DFT-r2SCAN predicts that HfIrCu [Cmcm] has a N(E$_F$) including spin-orbit coupling of 0.59 per eV per atom and an atomisation energy per atom including spin-orbit effects of 6.11 eV per atom. DFT-r2SCAN gives a neutral Ir monovacancy (V$_{\mathrm{Ir}}$) in Ru$_3$IrO$_8$ [Immm] (Ir-rich limit) an unrelaxed defect formation energy of 5.57 eV and a total magnetic moment change ΔM of 1.6 Bohr magnetons. DFT-r2SCAN predicts that Na$_4$PaO$_5$ [I4/m] has a net magnetization of 0.088 T and a spin polarization P at the Fermi energy of -100 %. r2SCAN+rVV10 gives AgNI [P2$_1$/c] a mean Ag Bader volume of 20.3 Å3, a mean N Bader volume of 19.4 Å3 and a mean I Bader volume of 41.6 Å3. DFT-PBEsol gives CaFe2C2 [Fddd] a unit-cell edge length a of 5.700 Å, a cell parameter along the b axis of 8.299 Å, a c lattice constant of 9.210 Å, a density of 5.360 g/cm^3, a nearest-neighbor distance averaged over all atoms of 2.039 Å and an average distance from Fe to its 4 nearest neighbors of 1.905 Å. DFT-r2SCAN predicts that Ti$_3$MoPt [Cmcm] has an intraband plasma frequency of 3.26 eV, a √⟨v_F²⟩ of 3.24 ×10⁵ m/s, a ρ·λ of 15.9 ×10⁻¹⁶ Ω m², a ħω_p,min of 1.74 eV, a maximum Drude plasma frequency of 3.83 eV and a ρλ product along the best axis of 11.6 ×10⁻¹⁶ Ω m². Measurements on BaTiO3 (P4mm) find a formation enthalpy of -1660 kJ/mol (298 K, Barin's thermochemical tables). DFT-r2SCAN gives rhombohedral BaTiO$_3$ [R3m] a heat of formation of -3.4 eV per atom. DFT-r2SCAN predicts that Mg$_5$In$_2$Sn [Immm] has a Re(ε) at 633 nm of -29 and an ε$_2$ at 633 nm of 28. DFT-r2SCAN gives YZr2InN [P4/mmm] a V/N of 20 Å3/atom. DFT-HSE06 predicts that RuAg2BaCl8 [P-1] has a calculated lowest direct bandgap of 0.91 eV. r2SCAN with HSE06 band edges gives a Si monovacancy (V$_{\mathrm{Si}}$) in BeCdSi$_2$P$_4$ [I$\bar{4}$] (Wyckoff 2b, (x, y, z) = (0, 0, 0.5)) a zero-phonon line for electron capture in charge state +2 of 1.37 eV, a relaxation energy for electron capture in charge state +2 of 0.46 eV, a mean energy of the phonons coupled to electron capture by a center of charge +2 of 23 meV, a classical electron capture barrier ΔE$_b$ (initial charge +2) of 0.44 eV, a luminescence band maximum for radiative capture of an electron by the defect with charge +2 of 0.90 eV and a photoluminescence linewidth at 300 K for recombination of a conduction-band electron with the defect in charge state +2 of 0.38 eV. DFT-r2SCAN predicts that Cs$_2$RbHoF$_6$ [P2$_1$/c] has a heat of formation of -3.6 eV per atom.